First-principles data

Crystal	Symmetry	System	Functional	Remark	Average volume per atom [Å3/atom]	experiment
BAl2P2As	P3m1, no. 156	-	HSE12s	-	18.1	-
Fe6BGe2	P-62m, no. 189	-	HISS	doubtful: the cell isn't fully relaxed	12.5	-
PbCu4(SeO3)4Br2	C2/c, no. 15	-	r2SCAN+U	-	16.3	-
YScAg2S4	Cmm2, no. 35	-	hybrid DFT (HSE06)	-	20.6	-
Ca3GeSe4	Pmm2	-	r2SCAN+rVV10	-	25.2	-
tetragonal rutile stannic oxide	-	at p = 15 GPa	rigid-ion Morse (force field)	-	11.3	SnO2 (P42/mnm) at ambient pressure: volume = 11.92 Å³/atom (diffraction)
Co2Pt	P-3m1	-	WC	-	12.4	-
GaS2	P-1	-	r2SCAN+rVV10	-	22.2	-
SrAg2SbAs	P4/nmm, no. 129	-	DFT (r2SCAN)	-	24.3	-
La2Ni2Al3	C2/m, no. 12	-	DFT (r2SCAN)	-	19.8	-
ZnSiAs2	Pna21	-	vdW-DF2	-	24.2	-
PtRuAl2	Fm-3m	-	DFT (r2SCAN)	-	13.5	-
Al0.5V0.5B2	P6/mmm, no. 191	statistically disordered mixed crystal	DFT (r2SCAN)	-	8.0	-
Na2PdPtIn4	Amm2	-	DFT (r2SCAN)	-	22.0	-
zincblende mercuric selenide	-	-	MS0	-	29.2	volume = 27.98 Å³/atom (diffraction)
Rb3AuPb4	Pmmn	-	DFT (r2SCAN)	-	41.5	-